1. PbCl2 (space group P-3m1): r2SCAN meta-GGA ε∞ 3.86; vs lab value: PbCl2 (Pnma): electronic permittivity 4.5 (square of refractive index)
2. TiNbN₂ (space group P6̄m2): PET-OMat-S (machine-learned potential) volume 10.5 Å³ per atom
3. omega-phase Ti, at 12 GPa: DFT-LDA volume 14.6 Å³ per atom; vs lab value: Ti (P63/mmc) at ambient pressure: volume 17.64 Å³/atom (diffraction)
4. BaSn (space group Cmcm): DFT (PBEsol) (remark: without LO-TO splitting) maximum zone-center phonon frequency (no LO-TO splitting) 145 cm^-1
5. Mg₂SiO₄ (space group Fd3̄m): RPBE calculated lowest direct band-gap energy E_dir 4.406 eV; vs lab value: Mg2SiO4 (forsterite, Pnma): band gap 8.8 eV (298 K, approximate value)
6. ordered Ga₀.₅Al₀.₅As (space group P3m1), +3.6% [0001] uniaxial strain: GW (G0W0 from PBE) calculated band gap 1.32 eV
7. CoS (space group P4/nmm): DFT (PBEsol) ρ 4.93 g/cm^3, Fermi-level density of states 0.76 per eV per atom; vs lab value: CoS (P63/mmc): density 5.95 g/cm³
8. Mg2CdAsP (space group Pmm2), 1 + 1 superlattice: DFT (PBEsol) average DOS within approximately ±0.4 eV of the Fermi level 0.139 states/eV per atom
9. Ba3SnS4 (space group R3m): r2SCAN+rVV10 ρ 4.36 g/cm^3, energy above the convex hull of competing phases 7 meV per atom, cohesion energy 4.79 eV atom⁻¹
10. Zr₅AgSn₃ (space group P6₃/mcm): r2SCAN meta-GGA volume 21.7 Å³ per atom
11. ordered K₀.₅Na₂.₅As (space group R3̄m): r2SCAN meta-GGA ρ 2.69 g/cm^3, energy above the convex hull of competing phases 33 meV per atom, cohesion energy 2.01 eV atom⁻¹
12. CaCdSn₂ (space group P4/mmm): DFT (PBEsol) net magnetic moment μ 0.00 μB/atom
13. LaHBr (space group R-3m): vdW-DF3-opt2 ionisation energy of a free-standing layer 3.89 eV, vacuum potential step across an isolated monolayer 0.00 eV, calculated band gap shift of the free-standing single layer relative to the bulk 0.00 eV, areal magnetization of an isolated monolayer 0 μB per nm², exfoliation energy per unit area 14.2 meV/Å²
14. 1T-SnSSe, atomically thin sheet, number of layers: 5: PET-MAD-S 1.6+D3(BJ) (machine-learned potential) energy of cleavage 0.32 J m-2
15. L21 YAg₂In: DFT-LDA lowest optical phonon frequency at Γ (imaginary shown as negative) 94.79 cm^-1
16. Np₄As₂Te (space group I4̄2d): DFT (PBE) ρ 11.70 g/cm^3, energy above the convex hull of competing phases 107 meV per atom, cohesion energy 4.64 eV atom⁻¹, Fermi-level density of states 3.29 per eV per atom
17. Sr₃Pr₄O₉ (space group R3): r2SCAN meta-GGA ρ 5.53 g/cm^3
18. epsilon-Ti₂N, +1.6% [110] uniaxial strain: DFT (PBEsol) cell length a 4.935 Å, lattice parameter c 2.994 Å, ρ 5.000 g/cm^3, mean nearest-neighbor separation 2.058 Å, smallest first-neighbour distance of nitrogen 2.050 Å, largest N–ligand distance in the first coordination shell 2.092 Å; vs lab value: unstrained Ti2N (P42/mnm): density 4.91 g/cm³ (X-ray density); unstrained Ti2N (rutile, P42/mnm): a = 4.945, c = 3.034 Å
19. Hg₅Cl₄ (space group C2/m): r2SCAN+rVV10 volume 26.9 Å³ per atom
20. BaBe4O5 (space group Fmm2): r2SCAN meta-GGA modulus of elasticity in shear 61 GPa, E-modulus 158 GPa
21. BiTeCl (space group P6₃mc): r2SCAN meta-GGA r2SCAN-calculated ε_inf 8.31
22. RbAuF₂ (space group I4/mcm): r2SCAN meta-GGA calculated direct gap Eg^dir 3.06 eV
23. CoVO3 (space group P-1): r2SCAN+U ρ 5.21 g/cm^3, energy above the convex hull of competing phases 15 meV per atom
24. NbPt (space group P6₃/mmc): PW91 volume 19.5 Å³ per atom